{"compound": "TiNb8Ga", "space_group": "R3m", "method": "a learned potential, harmonic, at constant volume, on a structure that the potential relaxed and DFT didn't", "constant-volume heat capacity CV at 298 K (MLIP, harmonic approximation) [J/(mol K)]": 237}
{"compound": "Mg2H3F", "space_group": "Imma", "method": "GGA-PBEsol", "ε∞ (isotropic average)": 3.269, "mean coefficient of linear thermal expansion at room temperature [10⁻⁶/K]": 7.321, "thermodynamic Grüneisen parameter γth at room temperature": 0.573, "Cp (300 K) [J/(mol K)]": 83.94, "entropy at 298.15 K [J/(mol K)]": 76.86, "orientationally averaged refractive index in the long-wavelength limit": 1.808}
{"compound": "SmCo2Si2", "space_group": "I4/mmm", "method": "PBEsol, harmonic", "upper bound over lower bound of the lowest phononic bandgap from DFT-PBEsol (taken as 1 without a gap)": 1.38, "phonon zero-point energy (ZPE) with the PBEsol functional [meV atom⁻¹]": 46.7, "S_vib (298 K, PBEsol) [J/(mol K)]": 123.5}
{"compound": "SrCdAsH", "space_group": "P3m1", "method": "a learned potential, harmonic, on a structure that the potential relaxed and DFT didn't", "upper-to-lower edge frequency ratio of the lowest phonon band gap (machine-learning potential, 1 if no gap)": 1.2, "zero-point energy from a machine-learned potential [meV atom⁻¹]": 58.5, "vibrational contribution to the entropy at T = 298 K (ML potential) [J/(mol K)]": 128.0}
{"compound": "CaAlGeH", "space_group": "P3m1", "system": "temperature: 300", "method": "self-consistent phonons (a learned potential corrected by r²SCAN, on DFT's structure as the potential relaxed it when warm)", "lattice vibrational entropy at room temperature (SCPH, ML force field corrected to r2SCAN) [J/(mol K)]": 94.8, "onset temperature of phonon stability (SCPH, ML potential corrected to r²SCAN) [K]": 0.0}
{"compound": "B2 AuMg", "space_group": "Pm-3m", "method": "PET-OMAD-S (machine-learned potential)", "mean coefficient of linear thermal expansion at room temperature [10⁻⁶/K]": 21.17, "thermodynamic Grüneisen parameter γth at room temperature": 2.389, "Cp (300 K) [J/(mol K)]": 49.34, "entropy at 298.15 K [J/(mol K)]": 81.02, "lab value": "heat capacity = 49.8 J/(mol K) (290 to 373 K, mean over 17-100 C)"}
{"compound": "WMoSi4", "space_group": "P4/mmm", "method": "PET-OMAD-S (machine-learned potential)", "lowest zone-center optical phonon frequency (negative if imaginary) [1/cm]": 150.2, "mean coefficient of linear thermal expansion at room temperature [10⁻⁶/K]": 7.170, "α⊥c(300 K) [10⁻⁶/K]": 7.354, "αc at room temperature [10⁻⁶/K]": 6.801, "thermodynamic Grüneisen parameter γth at room temperature": 1.666, "Cp (300 K) [J/(mol K)]": 129.90}
{"compound": "Mo5Re3", "space_group": "P-4m2", "method": "PBEsol, harmonic", "upper bound over lower bound of the lowest phononic bandgap from DFT-PBEsol (taken as 1 without a gap)": 1, "phonon zero-point energy (ZPE) with the PBEsol functional [meV atom⁻¹]": 29.8, "S_vib (298 K, PBEsol) [J/(mol K)]": 268.8}
{"compound": "W2ReSi2", "space_group": "P4/mbm", "method": "PET-OMat, quasi-harmonic to first order, at constant pressure (on a structure that the potential relaxed and DFT didn't)", "heat capacity at constant pressure at 300 K by a learned potential [J/(mol K)]": 111.0}
{"compound": "rock salt zinc monoxide (ZnO)", "method": "PET-OMAD-S (machine-learned potential)", "mean coefficient of linear thermal expansion at room temperature [10⁻⁶/K]": 18.17, "thermodynamic Grüneisen parameter γth at room temperature": 2.614, "Cp (300 K) [J/(mol K)]": 45.08, "entropy at 298.15 K [J/(mol K)]": 48.36, "lab value": "ZnO (Fm-3m): linear thermal expansion coefficient = 15.9 10⁻⁶/K (nanostructure, 298 K, X-ray powder diffraction); ZnO (hexagonal, P63mc): heat capacity = 40.2 J/(mol K) (single crystal); ZnO (wurtzite, P63mc): Grüneisen parameter = 0.801 (298 K, thermodynamic, from expansion, bulk modulus and heat capacity); ZnO (zincite, P63mc): standard entropy = 43.64 J/(mol K) (298 K)"}
{"compound": "molybdenum (Mo)", "space_group": "Im-3m", "method": "GGA-PBEsol", "mean coefficient of linear thermal expansion at room temperature [10⁻⁶/K]": 4.877, "thermodynamic Grüneisen parameter γth at room temperature": 1.609, "Cp (300 K) [J/(mol K)]": 23.77, "entropy at 298.15 K [J/(mol K)]": 28.64, "lab value": "linear thermal expansion coefficient = 5.2 10⁻⁶/K (bcc, 295 K), Grüneisen parameter = 1.57 (bcc, 298 K, from expansion, compressibility and heat capacity), heat capacity = 23.7 J/(mol K) (bcc), standard entropy = 28.66 J/(mol K) (bcc, 298.15 K)"}
{"compound": "CoAl3", "space_group": "P4/mmm", "method": "PET-OMAD-S (machine-learned potential)", "lowest zone-center optical phonon frequency (negative if imaginary) [1/cm]": 106.8, "mean coefficient of linear thermal expansion at room temperature [10⁻⁶/K]": 16.98, "thermodynamic Grüneisen parameter γth at room temperature": 2.018, "Cp (300 K) [J/(mol K)]": 91.32, "entropy at 298.15 K [J/(mol K)]": 97.56}
{"compound": "Li3Co5O8", "space_group": "R-3m", "method": "a learned potential, harmonic, at constant volume, on a structure that the potential relaxed and DFT didn't", "constant-volume heat capacity CV at 298 K (MLIP, harmonic approximation) [J/(mol K)]": 296}
{"compound": "CaCdO2", "space_group": "P4/mmm", "method": "PET-OMAD-S (machine-learned potential)", "mean coefficient of linear thermal expansion at room temperature [10⁻⁶/K]": 12.13, "thermodynamic Grüneisen parameter γth at room temperature": 1.639, "Cp (300 K) [J/(mol K)]": 88.72, "entropy at 298.15 K [J/(mol K)]": 99.68}
{"compound": "Y2AsPO8", "space_group": "I-4m2", "method": "PET-OMAD-S (machine-learned potential)", "mean coefficient of linear thermal expansion at room temperature [10⁻⁶/K]": 4.733, "α⊥c(300 K) [10⁻⁶/K]": 4.782, "αc at room temperature [10⁻⁶/K]": 4.636, "thermodynamic Grüneisen parameter γth at room temperature": 0.795, "Cp (300 K) [J/(mol K)]": 213.7, "entropy at 298.15 K [J/(mol K)]": 212.8}
{"compound": "scheelite calcium wolframate (CaWO4)", "system": "temperature: 300", "method": "self-consistent phonons (a learned potential corrected by r²SCAN, on DFT's structure as the potential relaxed it when warm)", "lattice vibrational entropy at room temperature (SCPH, ML force field corrected to r2SCAN) [J/(mol K)]": 122.4, "onset temperature of phonon stability (SCPH, ML potential corrected to r²SCAN) [K]": 0.0, "lab value": "standard entropy = 126.4 J/(mol K) (scheelite, 298.15 K)"}
{"compound": "Ba4Bi3", "space_group": "I-43d", "method": "a learned potential, quasi-harmonic to first order, at constant pressure, on a structure that the potential relaxed and DFT didn't", "heat capacity at constant pressure at 300 K by a learned potential [J/(mol K)]": 177.1}
{"compound": "indium trihydroxide (In(OH)3)", "space_group": "Cc", "method": "PET-MAD, harmonic (on a structure that the potential relaxed and DFT didn't)", "upper-to-lower edge frequency ratio of the lowest phonon band gap (machine-learning potential, 1 if no gap)": 1.08, "zero-point energy from a machine-learned potential [meV atom⁻¹]": 171.5, "vibrational contribution to the entropy at T = 298 K (ML potential) [J/(mol K)]": 98.0, "constant-volume heat capacity CV at 298 K (MLIP, harmonic approximation) [J/(mol K)]": 96.6, "lab value": "In(OH)3 (Im-3): standard entropy = 100 J/(mol K)"}
{"compound": "tetragonal PdO", "space_group": "P42/mmc", "method": "PET-OMAD-S (machine-learned potential)", "entropy at 298.15 K [J/(mol K)]": 41.60, "lab value": "standard entropy = 39.33 J/(mol K) (298 K)"}
{"compound": "PbCrO3", "space_group": "Pm-3m", "method": "PBEsol+DMFT at 600 K", "smaller of the magnetic-ion shares of the valence and conduction band edge states in DMFT, taken as 0 when no gap exists or a wide band sets it [%]": 0.0, "electronic heat capacity coefficient by DMFT [mJ/(mol K²)]": 27.5}
{"compound": "luzonite-type InGa3P4", "method": "GGA-PBEsol", "mean coefficient of linear thermal expansion at room temperature [10⁻⁶/K]": 5.042, "thermodynamic Grüneisen parameter γth at room temperature": 0.700, "Cp (300 K) [J/(mol K)]": 177.04, "entropy at 298.15 K [J/(mol K)]": 222.80}
{"compound": "L21 ScAu2Al", "method": "GGA-PBEsol", "lowest zone-center optical phonon frequency (negative if imaginary) [1/cm]": 68.81, "mean coefficient of linear thermal expansion at room temperature [10⁻⁶/K]": 15.08, "thermodynamic Grüneisen parameter γth at room temperature": 2.566, "Cp (300 K) [J/(mol K)]": 99.64, "entropy at 298.15 K [J/(mol K)]": 173.92}
{"compound": "Al3P2As", "space_group": "P3m1", "method": "PET-OMAD-S (machine-learned potential)", "entropy at 298.15 K [J/(mol K)]": 143.16}
{"compound": "Ti2NbMo2", "space_group": "I4/mmm", "method": "PET-MAD, harmonic (on a structure that the potential relaxed and DFT didn't)", "upper-to-lower edge frequency ratio of the lowest phonon band gap (machine-learning potential, 1 if no gap)": 1, "zero-point energy from a machine-learned potential [meV atom⁻¹]": 33.8, "vibrational contribution to the entropy at T = 298 K (ML potential) [J/(mol K)]": 153.0, "constant-volume heat capacity CV at 298 K (MLIP, harmonic approximation) [J/(mol K)]": 116.5}
{"compound": "radium carbonate (RaCO3)", "space_group": "P63mc", "method": "r²SCAN, harmonic", "band-edge frequency ratio f_upper/f_lower of the first phononic bandgap calculated with r2SCAN (1 if no gap exists)": 1.08, "phonon zero-point energy computed with the r2SCAN functional [meV atom⁻¹]": 92.2, "vib. entropy (298 K, r2SCAN) [J/(mol K)]": 119.0, "r2SCAN harmonic phonon heat capacity at 298 K [J/(mol K)]": 83.0}
{"compound": "BeZnSn2Sb4", "space_group": "I-4", "method": "PET-OMAD, harmonic (on a structure that the potential relaxed and DFT didn't)", "upper-to-lower edge frequency ratio of the lowest phonon band gap (machine-learning potential, 1 if no gap)": 1.05, "zero-point energy from a machine-learned potential [meV atom⁻¹]": 29.6, "vibrational contribution to the entropy at T = 298 K (ML potential) [J/(mol K)]": 313.6, "constant-volume heat capacity CV at 298 K (MLIP, harmonic approximation) [J/(mol K)]": 186.4}
{"compound": "rubidium chloride (RbCl)", "space_group": "R-3m", "method": "GGA-PBEsol", "mean coefficient of linear thermal expansion at room temperature [10⁻⁶/K]": 50.43, "thermodynamic Grüneisen parameter γth at room temperature": 2.220, "Cp (300 K) [J/(mol K)]": 53.94, "entropy at 298.15 K [J/(mol K)]": 94.58, "lab value": "RbCl (Fm-3m): linear thermal expansion coefficient = 36 10⁻⁶/K (293 K), heat capacity = 52.4 J/(mol K) (298.15 K, evaluated compilation); RbCl (NaCl structure, Fm-3m): Grüneisen parameter = 1.57 (298 K, thermodynamic); RbCl (cubic, Fm-3m): standard entropy = 96 J/(mol K) (298 K)"}
{"compound": "LaTiOsO6", "space_group": "C2/m", "method": "PET-OMat, quasi-harmonic to first order, at constant pressure, on a structure that the potential relaxed and DFT didn't", "heat capacity at constant pressure at 300 K by a learned potential [J/(mol K)]": 180.0}
{"compound": "CaCd3O4", "space_group": "Pm-3m", "method": "PET-OMAD-S (machine-learned potential)", "mean coefficient of linear thermal expansion at room temperature [10⁻⁶/K]": 12.34, "thermodynamic Grüneisen parameter γth at room temperature": 1.715, "Cp (300 K) [J/(mol K)]": 179.84, "entropy at 298.15 K [J/(mol K)]": 214.56}
{"compound": "Sc3GaC", "space_group": "Pm-3m", "method": "PET-MAD, by thermodynamic integration", "melting temperature from a universal interatomic potential [K]": 2476, "uMLIP-predicted latent heat of melting [kJ/mol]": 213.0, "relative volume change upon melting from a universal machine-learning interatomic potential [%]": 7.2}
{"compound": "MoPt2-type VPt2", "space_group": "Immm", "method": "PET-OMAD-S (machine-learned potential)", "lowest zone-center optical phonon frequency (negative if imaginary) [1/cm]": 108.2, "mean coefficient of linear thermal expansion at room temperature [10⁻⁶/K]": 8.221, "thermodynamic Grüneisen parameter γth at room temperature": 2.324, "Cp (300 K) [J/(mol K)]": 72.12, "entropy at 298.15 K [J/(mol K)]": 101.64}
{"compound": "BeSi2O5", "space_group": "Ccc2", "method": "r²SCAN, harmonic, at constant volume", "r2SCAN harmonic phonon heat capacity at 298 K [J/(mol K)]": 115.2}